First-principles data

crystal & symmetry & case & experiment & theory & result \\
\hline
LuMgNO & No. 123 & - & - & PET-OMAD-S (machine-learned potential) & entropy S at T = 298.15 K 82.56 J/(mol K) \\
NiTiSi$_4$ & No. 166 & - & - & GGA-PBEsol & entropy S at T = 298.15 K 129.18 J/(mol K) \\
WC-type NbN & P-6m2 & at 5 GPa & NbN (phase not stated) at ambient pressure: standard entropy 34.5 J/(mol K) (298 K) & PET-OMAD-S (machine-learned potential) & entropy S at T = 298.15 K 29.88 J/(mol K) \\
wurtzite ZnSe & - & under an applied pressure of 1 GPa & ZnSe (F-43m) at ambient pressure: standard entropy 16.8 cal/(mol K) (298 K) & GGA-PBEsol & entropy S at T = 298.15 K 72.26 J/(mol K) \\
HfTeH2 & R3m & - & - & PET-OMAD-S (machine-learned potential) & entropy S at T = 298.15 K 75.52 J/(mol K) \\
CdAlBiS & R3m & - & - & PET-OMAD-S (machine-learned potential) & entropy S at T = 298.15 K 153.48 J/(mol K) \\
Cu2Al3 & P-3m1 & - & - & GGA-PBEsol & entropy S at T = 298.15 K 141.50 J/(mol K) \\
Au$_2$Y & No. 139 & - & - & GGA-PBEsol & entropy S at T = 298.15 K 136.35 J/(mol K) \\
Ruddlesden–Popper Ti$_2$Sr$_3$O$_7$ & - & - & - & GGA-PBEsol & entropy S at T = 298.15 K 283.3 J/(mol K) \\
InYP$_2$O$_8$ & No. 119 & - & - & GGA-PBEsol & entropy S at T = 298.15 K 197.5 J/(mol K); orientationally averaged refractive index in the long-wavelength limit 1.857; n$_e$ − n$_o$ 0.095 \\
AgLaMgP$_2$ & No. 156 & - & - & PET-OMAD-S (machine-learned potential) & entropy S at T = 298.15 K 164.50 J/(mol K) \\
Al$_2$O$_3$ & No. 148 & - & Al2O3 (hexagonal, R-3c): standard entropy 51 J/(mol K) (298.15 K) & GGA-PBEsol & entropy S at T = 298.15 K 54.25 J/(mol K) \\
Mo$_2$WNb & No. 123 & - & - & GGA-PBEsol & entropy S at T = 298.15 K 117.76 J/(mol K) \\
NbZrCN & No. 123 & - & - & GGA-PBEsol & entropy S at T = 298.15 K 72.40 J/(mol K) \\
NiRuSc$_2$ & No. 123 & - & - & GGA-PBEsol & entropy S at T = 298.15 K 122.56 J/(mol K) \\
MgBa$_2$H$_6$ & No. 164 & - & - & GGA-PBEsol & entropy S at T = 298.15 K 136.35 J/(mol K) \\
Al$_2$SrP$_2$ & No. 194 & - & - & r²SCAN & entropy S at T = 298.15 K 128.60 J/(mol K) \\
Ge$_3$Sn & No. 160 & - & - & PET-OMAD-S (machine-learned potential) & entropy S at T = 298.15 K 145.68 J/(mol K) \\
AlPO4 & I-4 & - & AlPO4 (P3121): standard entropy 90.78 J/(mol K) (298.15 K, evaluated compilation) & PET-OMAD-S (machine-learned potential) & entropy S at T = 298.15 K 98.34 J/(mol K) \\
SrCaSb & No. 139 & - & - & PET-OMAD-S (machine-learned potential) & entropy S at T = 298.15 K 133.86 J/(mol K) \\
BaSrAg2Sb2 & P-3m1 & - & - & GGA-PBEsol & entropy S at T = 298.15 K 279.06 J/(mol K) \\
α-NaFeO2-type HfSrN$_2$ & - & - & - & r²SCAN & entropy S at T = 298.15 K 92.48 J/(mol K) \\
ScYO$_3$ & No. 161 & - & - & r²SCAN & entropy S at T = 298.15 K 92.05 J/(mol K) \\
ScInN2 & I41/amd & - & - & r²SCAN & entropy S at T = 298.15 K 79.84 J/(mol K) \\